DFT results

As measured, NaInSi2O6 (C2/c) has a volume of 11.59 Å³/atom (diffraction). With r2SCAN meta-GGA, we obtain for NaInSi<sub>2</sub>O<sub>6</sub> pyroxene (treated as non-magnetic) a volume of 11.7 Å³/atom. With r2SCAN meta-GGA, we obtain for CoAlSi in F-43m an absorption of a small sphere in water (400 to 700 nm) of 27 μm²/μm³ and an absorption of a small sphere in water (700 to 1350 nm) of 5.3 μm²/μm³. As measured, BiSiTe3 (R-3) has a band gap of 0.25 eV (infrared absorption edge). Calculations on BiSiTe3 in R-3 with HSE06+D3 yield a computed least direct gap of 1.07 eV, a density of 6.63 g/cm³ and an energy above competing phases of -39 meV/atom. Calculations on Fe<sub>3</sub>Co<sub>3</sub>Ni<sub>2</sub> in P2/m (1/1 SL) with DFT-LDA yield a density of states within about 0.4 eV of the Fermi level of 1.425 states/eV per atom, a spin polarisation near the Fermi level of -12.47 % and a largest spin moment on one atom of 2.262 μB. With r2SCAN meta-GGA, we obtain for V3MoGa2C2 in P3m1 a permittivity at 633 nm (ε1) of 7.7 and a permittivity at 633 nm (ε2) of 20. Calculations on the Bi_Se + Se_Bi antisite pair in laitakarite (Bi<sub>4</sub>Se<sub>3</sub>) (charge: 0) with r2SCAN+rVV10 yield an energy to exchange two nearby atoms of 0.05 eV. Calculations on Sr2PaScSb4 in P2/m with r2SCAN+rVV10 shifted to the HSE06 gap yield a computed onset above band gap of 0.39 eV, an onset of direct absorption at 10 per μm of 1.15 eV, a direct absorption at 589 nm of 44 per μm and an efficiency of an ideal solar cell 0.5 μm thick by direct absorption of 10.8 %. With HSE06 with spin–orbit coupling, we obtain for free holes in BiSc<sub>3</sub>S<sub>6</sub> in P2<sub>1</sub>/m a Seebeck coefficient at 900 K (doping 1e+18 per cm³) of 670 μV/K, a Seebeck coefficient at 900 K (doping 1e+19 per cm³) of 472 μV/K, a Seebeck coefficient at 900 K (doping 1e+20 per cm³) of 278 μV/K and a Seebeck coefficient at 900 K (doping 1e+21 per cm³) of 113 μV/K. Calculations on Cs<sub>6</sub>H<sub>5</sub>F in C2/m with r2SCAN+rVV10 shifted to the HSE06 gap yield an onset of direct absorption at 1 per μm of 3.53 eV, a computed onset above band gap of 0.02 eV, an onset of direct absorption at 10 per μm of 4.24 eV, a direct absorption at 589 nm of 0.00 per μm and an efficiency of an ideal solar cell 0.5 μm thick by direct absorption of 1.1 %. With r2SCAN meta-GGA, we obtain for Mg<sub>4</sub>Rh<sub>2</sub>GaSi in P-6m2 an elastic constant (C11) of 188 GPa, an elastic constant (C12) of 104 GPa, an elastic constant (C13) of 52.8 GPa, an elastic constant (C33) of 104 GPa and an elastic constant (C44) of 56.8 GPa. Calculations on La<sub>4</sub>SnTe<sub>3</sub> in I4/mmm with r2SCAN+rVV10 yield a net magnetic moment of 0.00 μB/atom. Calculations on TaPd<sub>2</sub> in Immm with r2SCAN, Reuss's bound at 300 K yield a Reuss bulk modulus at 300 K by r2SCAN of 211.9 GPa.